DFT results

| formula | space group | case | theory | result |
|---|---|---|---|---|
| In3Ga2P5(100) surface | I-4m2 | 4.0 Å thick layer | sX-LDA | computed smallest direct gap 1.806 eV |
| BaMgF4 (barium magnesium fluoride) | Cmcm | - | a hybrid's calculation of manganese's light (HSE06 ΔSCF on r2SCAN+U's structure, scaled to measurement) | energy of Mn²⁺'s emission 1.884 eV |
| TaIrGa | P-6m2 | 193Ir Mössbauer spectrum | DFT-r2SCAN | isomer shift against Ir metal (Ir) 0.31 mm/s |
| In2Cr2F7 | Cmmm | - | r2SCAN+U | field gradient Vzz (In) -19.7 ×10²¹ V/m²; field gradient's asymmetry (In) 0.40; quadrupole coupling size (In) 367 MHz; highest NQR line (In) 60.4 MHz; field gradient Vzz (Cr) -10.0 ×10²¹ V/m²; field gradient's asymmetry (Cr) 0.48 |
| ScMg2Zn3 | P-3m1 | - | DFT-r2SCAN | mean Bader basin volume (Sc) 12.2 Å³; mean Bader basin volume (Mg) 6.3 Å³; mean Bader basin volume (Zn) 26.6 Å³ |
| Ir8Te5S7 | P1 | under biaxial strain of +2.4% in the (001) plane, other dimensions fixed | DFT-r2SCAN | median energy of the optical transitions 2.086 eV; energy relative to the unstrained cell 22.89 meV/atom; mean in-plane stress, positive in tension 7.670 GPa |
| AgGaGeSe4 | I-4 | - | PET-OMat-S (machine-learned potential) | elastic constant C44 24.10 GPa; Poisson's ratio (Hill average) 0.256; longitudinal speed of sound in a polycrystal 3.217 km/s; transverse speed of sound in a polycrystal 1.844 km/s; elastic Debye temperature 204.7 K |
| pyrite-type zinc disulfide | - | - | r2SCAN+SOC | undoped Seebeck coefficient with scattering by density of states (900 K) 560 μV/K |